Computed values

hybrid DFT (HSE06) predicts that Ca2NAt [P63/mmc] has a calculated band gap of 2.54 eV. hybrid DFT (HSE06) gives tetragonal Ag1 Al5 Te8 [P-42m] a calculated band gap of 1.65 eV. mBEEF gives orthorhombic Al2 Te5 [Cmc21] (+1% biaxial strain in the (001) plane) a calculated band gap of 1.33 eV. DFT (r2SCAN) gives tetragonal Al1 Bi1 Hf2 Pd2 [I-42d] a calculated band gap of 0.47 eV. vdW-DF3-opt2 gives orthorhombic Ge3 Hf1 Pd3 Sc2 [Amm2] a calculated band gap of 0.00 eV. hybrid DFT (HSE06) predicts that ScInS2 [P63/mmc] (+1% biaxial strain in the (10-10) plane) has a calculated band gap of 1.00 eV. DFT (r2SCAN) gives orthorhombic Co2 Th1 [Cmmm] a calculated band gap of 0.00 eV. hybrid DFT (HSE06) predicts that BaCa3O4 [Pm-3m] has a calculated band gap of 3.73 eV. B3PW91 predicts that monoclinic ordered In0.5Ga0.25Al0.25Sb0.25As0.5P0.25 [Cm] has a calculated band gap of 0.94 eV. hybrid DFT (HSE06) predicts that trigonal Co1 H6 K2 Li1 [P-3m1] has a calculated band gap of 4.52 eV. hybrid DFT (HSE06) predicts that rhombohedral Cs1 S2 Sc1 [R-3m] has a calculated band gap of 2.62 eV. hybrid DFT (HSE06) predicts that rhombohedral trithorium tetranitride [R-3m] has a calculated band gap of 2.39 eV. In experiments on it, the band gap is 1.7 eV.